Task: estimate the HSE06 result for Ag1 Ga1 S4 Zn2 (Pmn21, no. 31).
Answer: theoretical band gap Eg 2.85 eV

Q: What does r2SCAN+rVV10 give for HBr phase III?
A: The pressure derivative of the band gap is -16.7 meV/GPa, the theoretical slope of Eg versus the natural logarithm of volume is 0.12 eV, the theoretical derivative of the smallest direct gap with respect to ln V is 0.12 eV and the B is 7.4 GPa.

Q: What does r2SCAN+rVV10 give for Ag1 As1 Cu2 Te4 (I-4, no. 82) (temperature: 300) (remark: without scattering by electrons; metallic, and in good metals electrons carry most of the heat; the lattice part leaves out scattering by electrons, so may be too high)?
A: The highest principal lattice thermal conductivity (LTC) at 300 K from an r2SCAN phonon BTE calculation is 2.23 W/m-K, the average lattice thermal conductivity κL at 300 K without isotope scattering (Boltzmann transport equation, r2SCAN) is 2.11 W/m-K, the κ_lat along the a axis at 300 K from the phonon Boltzmann equation in r2SCAN is 2.23 W/m-K, the BTE-calculated b-direction phonon thermal conductivity κph at 300 K in r2SCAN is 2.23 W/m-K and the c-axis lattice thermal conductivity at 300 K from the Boltzmann transport equation with r2SCAN is 1.84 W/m-K.

Task: estimate the r2SCAN+rVV10 result for Ag2 Ba1 S1 Se3 Si1 (Cm, no. 8).
Answer: occupation n_4d per Ag atom 9.9, band center ε_4d − E_VBM of occupied Ag states -4.09 eV, occupation n_5p per Ba atom 6.0, band center ε_5p − E_VBM of occupied Ba states -13.53 eV, occupation n_3p per Si atom 2.3 and occupation n_4p per Se atom 4.9

Task: estimate the PBEsol result for CdHg2ZnTe4 (P-4m2).
Answer: volume per atom 32.8 Å^3/atom

Q: What does r2SCAN give for Ta3W2Mo3 (Immm) (+0.8% uniaxial strain along [010])?
A: The longest W–X distance (X = first-shell neighbor) is 3.209 Å and the mean ε_trans is -0.254 %.

Task: estimate the r2SCAN result for Cs3ZnF5 (I4/mcm).
Answer: principal component of the electric field gradient at the zinc site -1.16 ×10²¹ V/m², zinc electric field gradient (EFG) asymmetry parameter 0.00, magnitude of CQ(Zn) 3.42 MHz and highest-frequency Zn NQR line 1.03 MHz

Task: estimate the r2SCAN+rVV10 with HSE06 band edges result for a S monovacancy (V_S) in Ge1 S2 Tl1 (Pnma, no. 62) (4c position, (x, y, z) = (0.01, 0.25, 0.92), growth chemical potentials minimizing the defect's E_form) (remark: further charges may be stable; From another starting structure this defect rearranged the whole cell, so a lower form exists, its energies are upper limits, and its levels may be wrong).
Answer: formation energy in the 0 charge state with the Fermi level at the valence band maximum 0.53 eV

Task: estimate the r2SCAN result for Ba1 Ga2 In4 (Cmmm, no. 65).
Answer: Ba 5d PDOS at EF (states/eV/Ba atom) 0.39, In 5s PDOS at EF (states/eV/In atom) 0.13, In 5p PDOS at EF (states/eV/In atom) 0.27, Ga 4s PDOS at EF (states/eV/Ga atom) 0.074 and Ga 4p PDOS at EF (states/eV/Ga atom) 0.30

Task: estimate the r2SCAN result for Au3Sb (Cmcm).
Answer: principal component of the electric field gradient at the antimony site 8.81 ×10²¹ V/m², antimony electric field gradient (EFG) asymmetry parameter 0.06, magnitude of CQ(Sb) 116 MHz and highest-frequency Sb NQR line 34.7 MHz

Task: estimate the r2SCAN result for Ga1 Ni4 Ti3 (P4/mmm, no. 123).
Answer: ε1 at 633 nm 9.7 and ε2 at 633 nm 14

Task: estimate the r2SCAN+rVV10 result for Pt1 Se4 (P21/c, no. 14).
Answer: elastic stiffness constant C44 52.5 GPa, elastic stiffness constant C55 8.8 GPa, elastic stiffness constant C66 5.9 GPa, elastic stiffness constant C15 2.2 GPa, elastic stiffness constant C25 -0.5 GPa and elastic stiffness constant C35 0.8 GPa

Task: estimate the HSE06 with r2SCAN's spin-orbit shift result for the phosphorene/HfS3 vdW heterojunction.
Answer: theoretical band gap of HfS3 1.937 eV and theoretical band gap of phosphorene 1.554 eV

Task: estimate the r2SCAN+rVV10 result for Cs1 Rb1 S3 Sn1 (C2/m, no. 12).
Answer: pressure derivative of the band gap 57.0 meV/GPa, theoretical slope of Eg versus the natural logarithm of volume -1.03 eV, theoretical derivative of the smallest direct gap with respect to ln V -1.03 eV and B 18.1 GPa

Q: What does HSE06 give for I2 K2 Li1 O1 Rb1 (I4mm, no. 107)?
A: The enthalpy of formation is -1.43 eV per atom.

Q: What does HSE06 give for Ba1 Cs3 O8 P2 (C2/m, no. 12)?
A: The magnitude of the largest O magnetic moment within atomic spheres is 0.27 Bohr magnetons.

Q: What does MACE-MPA-0 (machine-learned potential) give for Al1 Cu2 Ga1 O4 (P-3m1, no. 164) (superlattice period 1 + 1)?
A: The enthalpy of formation is -1.83 eV per atom.

Q: What does MACE-MPA-0+D3(BJ) (machine-learned potential) give for SrTa2O6 (P-31m) (+2.4% biaxial strain in the (10-10) plane)?
A: The volume per atom is 15.0 Å^3/atom.
Measurements on unstrained SrTa2O6 (Pnma) find a volume of 13.12 Å³/atom (diffraction).

Q: What does r2SCAN give for Mg4 Sr3 Y1 (P4/mmm, no. 123)?
A: The unscreened plasma energy of the conduction electrons is 3.53 eV, the unscreened plasma energy (minimum over polarisation directions) is 2.91 eV, the lowest plasmon energy ħω_pl is 9.61 eV, the −ε1/ε2 at 633 nm is 0.35, the solar absorptance of an opaque sample is 38 % and the visible light transmittance of a 10 nm film is 38 %.

Task: estimate the r2SCAN result for Bi1 Mg2 O6 Sc1 (R3, no. 146).
Answer: frequency of the highest polar LO mode 684 cm-1

Q: What does r2SCAN+DMFT at 600 K with a fixed double counting give for Ba1 N1 Ni1 (Pnma, no. 62) (double counting: fixed, bands: r2scan, kelvin: 600)?
A: The proportion of states on the magnetic ions at the poorer edge of the DMFT band gap, defined as 0 if the gap is absent or set by a broad band is 0.00 %.

Q: What does r2SCAN give for Ba2PtTiO6 (Fm-3m)?
A: The Ti–O nearest-neighbor distance is 1.98 Å, the Pt–O nearest-neighbor distance is 2.03 Å and the Ba–O nearest-neighbor distance is 2.83 Å.

Q: What does r2SCAN give for Mg2Pd8Ga (C2/m)?
A: The absorption cross section per particle volume (C_abs/V) for a small sphere immersed in water, 400 to 700 nm is 19 μm²/μm³ and the absorption cross section per particle volume (C_abs/V) for a small sphere immersed in water, 700 to 1350 nm is 4.8 μm²/μm³.

Task: estimate the r2SCAN result for Cu1 Fe1 Ni1 (P4/nmm, no. 129).
Answer: principal component of the electric field gradient at the copper site -0.21 ×10²¹ V/m², copper electric field gradient (EFG) asymmetry parameter 0.00, magnitude of CQ(Cu) 1.11 MHz and highest-frequency Cu NQR line 0.556 MHz

Q: What does r2SCAN with HSE06 band edges give for N substituting for O (N_O) in O12 S3 Sb2 (P21/c, no. 14) (site 4e, (x, y, z) = (0.16, 0.56, 0.4), μ limit with the lowest defect E_form)?
A: The formation energy in the +1 charge state with the Fermi level at the valence band maximum is 2.46 eV, the formation energy in the 0 charge state with the Fermi level at the valence band maximum is 3.67 eV and the formation energy in the -1 charge state with the Fermi level at the valence band maximum is 4.96 eV.

Task: estimate the r2SCAN shifted to the HSE06 gap result for Li3 Na1 O6 Pb2 (C2/m, no. 12).
Answer: principal refractive index at 589 nm (axis nearly normal to the ab plane) 2.07, refractive index n along [010] at λ = 589 nm 2.11 and refractive index at 589 nm in a direction 5° from the a axis 2.13

Q: What does r2SCAN give for Na2 Pu1 S3 (C2/m, no. 12)?
A: The energy above the hull (EAH) is 0.0 meV/atom, the cohesive energy Ec is 4.07 eV per atom, the mass density is 4.65 g cm⁻³ and the formation energy E_f calculated with spin–orbit coupling (SOC) is -1.710 eV per atom.

Q: What does r2SCAN + SOC give for electrons in the conduction band of Mg4 N12 P6 S1 (I-43m, no. 217)?
A: The thermoelectric power (TEP) at 300 K with doping of 1e+18 per cubic centimetre is -401 uV/K, the thermoelectric power (TEP) at 300 K with doping of 1e+19 per cubic centimetre is -210 uV/K and the thermoelectric power (TEP) at 300 K with doping of 1e+20 per cubic centimetre is -67 uV/K.

Q: What does r2SCAN + SOC give for parkerite-type Pd3Bi2Se2 (remark: The undoped crystal's own electrons and holes change the coefficient by 10 μV/K or more up to 10²¹ per cm³ at 300 K, up to 10²¹ at 600 K and up to 10²¹ at 900 K, and the second set's often at heavier doping and lower temperature too. Those values, of which some even have their sign reversed, hang on the overlap, and on giving electrons and holes the same relaxation time. r2SCAN can close a real gap. HSE06 gives these bands no gap)?
A: The intrinsic S at T = 300 K (DOS scattering model) is -4 uV/K, the intrinsic S at T = 600 K (DOS scattering model) is -5 uV/K and the intrinsic S at T = 900 K (DOS scattering model) is -6 uV/K.

Q: What does HSE06 give for chalcopyrite AgGaTe2 (remark: without LO-TO splitting)?
A: The maximum zone-center phonon frequency (no LO-TO splitting) is 204 cm-1.

Q: What does r2SCAN give for Ba1 La2 Zn1 (P4/mmm, no. 123)?
A: The mass density is 5.24 g cm⁻³.

Task: estimate the r2SCAN+rVV10 result for Ag2 P2 S11 Ti2 (Pnma, no. 62).
Answer: enthalpy of formation -0.70 eV per atom